Measurements on unstrained NbPt3 (P21/m) find a volume of 15.35 Å³/atom (diffraction). r²SCAN gives α-NbPt3 ((001)-plane biaxial strain: +0.5%) a volume of 16 Å³ per atom. In experiments on Zr3Ag (P4/mmm), the volume is 20.78 Å³/atom (diffraction). GGA-PBEsol predicts that Zr3Ag (Pm-3n, #223) has a volume of 21 Å³ per atom. r²SCAN gives BaPdPtGa5 (Imm2, #44) a volume of 20 Å³ per atom. r²SCAN gives MgSb2O2(PO4)2 (P1, #1) a volume of 14 Å³ per atom. As measured, Cu2HgI4 (I-42m) has a volume of 32.45 Å³/atom (diffraction). GFN1-xTB (tight binding) predicts that β-Cu2HgI4 (I-42m, #121) has a volume of 33 Å³ per atom. r²SCAN predicts that Ba2Au2Al (C2/m) has a volume of 31 Å³ per atom. BEEF-vdW predicts that NaHS (P4/nmm, #129) (remark: doubtful: it relaxed to a cell whose proportions differ from the given one's by over 8%) has a volume of 22 Å³ per atom. r²SCAN+D3(BJ) gives ZrSn2S6 (R-3, #148) a volume of 23 Å³ per atom. r²SCAN gives H8N2ClF (F-43m) (at 2.5 GPa) a volume of 7 Å³ per atom. Experiment gives Sr2Pb (Pnma) a volume of 38.47 Å³/atom (diffraction). PET-OMat-S (machine-learned potential) gives Sr2Pb (Pnma, #62) a volume of 40 Å³ per atom. In experiments on unstrained CeO2 (Fm-3m), the volume is 13.19 Å³/atom (295 K, diffraction). LAK predicts that cubic CeO2 ((001)-plane biaxial strain: -1%) has a volume of 14 Å³ per atom. vdW-DF2 gives Zr4Ti3NbGe4 (I-42m, #121) a volume of 19 Å³ per atom.